* Y6Te3Se2 (R-3m): r2SCAN+rVV10 net spin moment (with spin-orbit coupling) 0.54 μB per formula unit
* Zn2Sn2As3P (C2), at 300 K: r2SCAN+rVV10 frequency below which heat is carried (50%) 39 cm-1, frequency below which heat is carried (90%) 89 cm-1
* monoclinic RuZr₅(100) surface (C2/m), 15.4 Å thick: DFT (PBEsol) surface energy 1.7 J/m²
* tetragonal AlLa₂Rh₃Si₄ (P4̄m2), neutral vacant rhodium site (Vac_Rh) (5-fold site), 30-atom simulation cell: TM density of states within about 0.4 eV of the Fermi level 0.507 states/eV per atom
* Pnma ZrGe(001) on top of P6̄m2 WC(101̄1): r2SCAN+rVV10 work of separation 3.47 J/m², shortest distance across 2.33 Å, contact potential -0.401 eV
* amorphous Hf57Al43 oxynitride with 18% N: r2SCAN+rVV10 (remark: a learned potential made the glass) Cahill-Pohl minimum thermal conductivity at 300 K 1.0 W/(m K), Cahill-Pohl minimum thermal conductivity at high temperature 1.2 W/(m K), longitudinal speed of sound 5.36 km/s, transverse speed of sound 2.87 km/s
* monoclinic Li₃NpRh₂S₆ (C2/m): DFT (r2SCAN) magnetic moment 0.0 μB per atom
* tungsten disulphide, 2D form, strained +0.5% along both in-plane axes: hybrid DFT (HSE06) ionization energy 6.3 eV
* Na2ZnS2 (Ibam), at 300 K: DFT (r2SCAN) median free path (heat carriers) 13 nm, median speed (heat carriers) 2.2 km/s, median lifetime (heat carriers) 5.2 ps
* orthorhombic ordered Sr₀.₅Ca₀.₅Ag (Pmma): DFT (r2SCAN) electrons per atom (filled shells, Ag 4d) 9.9, band centre from the Fermi level (filled shells, Ag 4d) -5.08 eV
* tetragonal BiCr₂NaO₈ (I4̄m2): DFT (r2SCAN) nearest neighbours (Cr–O) 1.64 Å, nearest neighbours (Bi–O) 2.38 Å, nearest neighbours (Na–O) 2.40 Å
* monoclinic sodium tetrafluoroantimonate (P2₁/c): r2SCAN+rVV10 bulk modulus 21 GPa
* tetragonal AlCuHg₂S₄ (I4̄): r2SCAN with spin–orbit coupling (remark: The undoped crystal's own electrons and holes change the coefficient by 10 μV/K or more up to 10¹⁹ per cm³ at 600 K and up to 10²⁰ at 900 K, and the second set's often at heavier doping and lower temperature too. Those values, of which some even have their sign reversed, hang on the gap, and on giving electrons and holes the same relaxation time. r2SCAN usually makes a gap too narrow. HSE06 gives these bands a gap of 1.33 eV) undoped Seebeck coefficient with scattering by density of states (300 K) -765 μV/K, undoped Seebeck coefficient with scattering by density of states (600 K) -350 μV/K, undoped Seebeck coefficient with scattering by density of states (900 K) -213 μV/K
* hexagonal Ir₃Mo (P6₃/mmc), -1.5% axial strain in the [11̄00] direction: DFT (r2SCAN) lattice constant a 5.456 Å, lattice constant c 4.410 Å, density 19.46 g/cm³, mean distance to the nearest neighbour 2.708 Å, shortest distance from Ir to its first shell of neighbours 2.707 Å, longest distance from Ir to its first shell of neighbours 2.771 Å; vs experiment: unstrained Ir3Mo (MgCd3 type, P63/mmc): a = 5.487, c = 4.385 Å
* tetragonal Be₂Dy₂GeO₇ (P4̄2₁m): DFT (r2SCAN) field gradient Vzz (Be) -0.45 ×10²¹ V/m², field gradient's asymmetry (Be) 0.68, quadrupole coupling size (Be) 0.574 MHz, highest NQR line (Be) 0.308 MHz, field gradient Vzz (Ge) -0.61 ×10²¹ V/m², field gradient's asymmetry (Ge) 0.00
* trigonal praseodymium oxysulfide (P3̄m1): GW (G0W0 from r2SCAN) (remark: 4f levels left out) calculated band gap 4.6 eV
* hexagonal C₈F (P6̄m2): DFT (r2SCAN) density 2.10 g/cm³, energy above competing phases 219 meV/atom, cohesive energy 6.93 eV/atom, states at Fermi level 0.13 per eV per atom
* tetragonal HfPdZr₂ (P4/mmm): HISS lowest optical phonon at the zone centre (negative if imaginary) 89.90 cm⁻¹
* orthorhombic Br₃ClSe (Pmn2₁): r2SCAN+rVV10 shifted to the HSE06 gap calculated onset above band gap 0.46 eV, onset of direct absorption at 10 per μm 2.75 eV, direct absorption at 589 nm 0.00 per μm, efficiency of an ideal solar cell 0.5 μm thick by direct absorption 6.9 %
* hexagonal FrI₃V (P6₃/mmc): r2SCAN+U+rVV10 distance to the next valence band of its spin 0.00 eV
* Cmcm ZrSi₂(021) on a Pnma ThS₂(001) substrate: r2SCAN+rVV10 with HSE06 band edges (remark: this method failed a lab check: a barrier's change between two metals on one substrate) electron barrier 0.06 eV, hole barrier 1.58 eV
* monoclinic Ga₃IrY₂ (Cm): DFT (r2SCAN) states at Fermi level with spin-orbit coupling 0.56 per eV per atom
* monoclinic La₄S₈Y₃ (C2/m): r2SCAN+rVV10 elastic constant (C46) 0.7 GPa
* cubic IrNiO₆Sr₂ (Fm3̄m): hybrid DFT (HSE06) sizes of the largest moments within atomic spheres (Ni) 1.74 μB, sizes of the largest moments within atomic spheres (Ir) 1.25 μB, sizes of the largest moments within atomic spheres (O) 0.21 μB
* triclinic Ca₂Cr₃O₈ (P1̄), at a temperature of 600 K: r2SCAN+U lattice thermal conductivity (a) 5.5 W/(m K), lattice thermal conductivity (b) 5.1 W/(m K), lattice thermal conductivity (c) 4.3 W/(m K)
* monoclinic IN₂Sr₂ (C2/c): DFT (r2SCAN) calculated band gap 0.1 eV
* guyanaite (chromium oxide hydroxide) (Pmn2₁): r2SCAN+U volume 8 Å³ per atom; vs experiment: volume 7.82 Å³/atom (diffraction)
* tetragonal AuHf₄Pd₁₅ (P4/mmm): DFT (r2SCAN) states at the Fermi level 0.20 per eV per atom
* Fr2PaTe3 (C2/m): r2SCAN+rVV10 largest spin moment within a sphere 1.08 μB
* orthorhombic O₅RbSr₂Ta(010) surface (Immm), 9.4 Å thick: DFT (PBEsol) surface energy 1.1 J/m²
* orthorhombic Ba₂Fe₄OS₅ (Pmc2₁): DFT (r2SCAN) volume 21 Å³ per atom
* substitutional As on the Ge site at the PdGe(001)/Ge(111) interface, at a coverage of 1.2 × 10¹⁴ atoms cm⁻²: hybrid DFT (HSE06) (remark: a coarse k-mesh; an idealized interface; the same calculation in r2SCAN failed its lab check) shift of the electron barrier (doped less clean) 0.11 eV